Computed values

## MnSb2S4 (R-3m)
PBEsol+U, on the structure from r2SCAN+rVV10, of the electrons alone, at long wavelengths results
real part of the refractive index: 3.646
linear birefringence: 0.810

## V₄Ba₃O₁₃ (C2/c, No. 15)
B3LYP results
remark: it relaxed far from the starting structure; of the electrons alone, at long wavelengths
real part of the refractive index: 1.76
linear birefringence: 0.0419

## lanthanum phosphate (P2₁/c, No. 14)
BLYP results
remark: of the electrons alone, at long wavelengths
real part of the refractive index: 1.86
linear birefringence: 0.0712
expt.: refractive index 1.787 (monazite, at 589 nm, middle principal value)

## sodium hexafluoroaluminate (P2₁/c, No. 14)
revPBE+D3 results
remark: of the electrons alone, at long wavelengths
real part of the refractive index: 1.37
linear birefringence: 0.00132
expt.: refractive index 1.338, size of the birefringence 0.001 (cryolite, single crystal, at 589 nm)

## monoclinic nickel tungstate
PBE+D3 results
remark: of the electrons alone, at long wavelengths
real part of the refractive index: 2.94
linear birefringence: 0.205

## barite-type lead sulfate
GGA-PBE results
remark: of the electrons alone, at long wavelengths
real part of the refractive index: 1.90
linear birefringence: 0.0304
expt.: refractive index 1.88 (anglesite, at 589 nm, birefringent), size of the birefringence 0.017 (anglesite, single crystal, at 589 nm, natural gem crystal)

## yttrium gallium garnet (Y₃Ga₅O₁₂), geometry: r2SCAN-rVV10
r²SCAN results
remark: of the electrons alone, at long wavelengths
real part of the refractive index: 1.96
linear birefringence: 0.000
expt.: refractive index 1.91 (garnet, at 1060 nm)

## BeTe (F-43m)
BLYP results
remark: of the electrons alone, at long wavelengths
real part of the refractive index: 2.66
linear birefringence: 0.000
expt.: refractive index 2.65 (at 589 nm)

## CdIn2S4 (Fd-3m)
DFT-LDA results
remark: of the electrons alone, at long wavelengths
real part of the refractive index: 2.74
linear birefringence: 0.000
expt.: refractive index 2.55

## euclase (BeAlSiO₅H)
PBE+D3 results
remark: of the electrons alone, at long wavelengths
real part of the refractive index: 1.70
linear birefringence: 0.0200
expt.: refractive index 1.655 (euclase, single crystal, at 589 nm, single value), size of the birefringence 0.02 (euclase, at 589 nm)

## ZrSiO4 (I41/amd)
BLYP results
remark: of the electrons alone, at long wavelengths
real part of the refractive index: 2.03
linear birefringence: 0.0625
expt.: refractive index 1.926 (zircon, at 589 nm, natural mineral), size of the birefringence 0.055 (zircon, single crystal, visible)